Formula & Space group & System & Functional & Volume [Å³/atom] & experiment \\
\hline
CsCd2AsI2 & P-4m2 & - & r2SCAN+rVV10 & 37.2 & - \\
cubic K3Bi & Fm-3m & at 1.5 GPa & DFT-PBEsol & 35.6 & K3Bi (P63/mmc) at ambient pressure: volume = 45.17 Å³/atom (diffraction) \\
K2Al2Sb2O7 & P-3m1 & - & r2SCAN+rVV10 & 16.8 & volume = 17.00 Å³/atom (293 K, diffraction) \\
chalcopyrite AGSe & - & - & DFT-PBEsol & 24.3 & volume = 24.42 Å³/atom (diffraction) \\
CaF2-type platinum dialuminide & - & - & DFT (LDA) & 16.7 & volume = 17.20 Å³/atom (diffraction) \\
La4YS4Cl & C2/m & - & DFT-r2SCAN & 24.5 & - \\
SrCaN & R3m & - & r2SCAN+rVV10 & 26.3 & - \\
Re7Tc2 & R-3m & - & DFT-r2SCAN & 14.6 & - \\
CsCl-type ruthenium monosilicide & Pm-3m & - & DFT-r2SCAN & 12.3 & - \\
Ba2CuOsO6 & I4/mmm & - & DFT-r2SCAN & 13.3 & - \\
Li2TiWO6 & P4/m & - & revPBE & 11.0 & - \\
CuIn2Si2As5 & P1 & - & DFT-HSE06 & 23.5 & - \\
Fe(SO4)F (iron fluorosulfate) & C2/c & - & r2SCAN+U & 12.3 & - \\
Zr2RuC & P63/mmc & - & AM05 & 15.2 & - \\
LiFe2N2 & P-4m2 & - & DFT-r2SCAN & 10.0 & - \\
Ti2RuAl & P4/mmm & - & DFT (LDA) & 14.5 & - \\
Pa2C2Te & I4/mmm & - & DFT-PBE & 20.5 & - \\
L12 ScPt3 & Pm-3m & +3% uniaxial strain along [001] & DFT-PBEsol & 15.6 & unstrained ScPt3 (Pm-3m): volume = 15.50 Å³/atom (diffraction) \\
CaNi2Si2 & I4/mmm & - & MACE-MPA-0 (machine-learned potential) & 15.5 & - \\
KSn2As2 & P63/mmc & - & DFT-r2SCAN & 28.6 & - \\
K2TaBr6 & P21/c & - & r2SCAN+rVV10 & 31.1 & - \\
La2B7C & P4bm & no spin & DFT-PBE & 10.8 & - \\
In2Se2S & R3m & - & r2SCAN+rVV10 & 26.3 & - \\
ZrTiNb2N4 & I-4m2 & - & DFT-PBEsol & 10.6 & - \\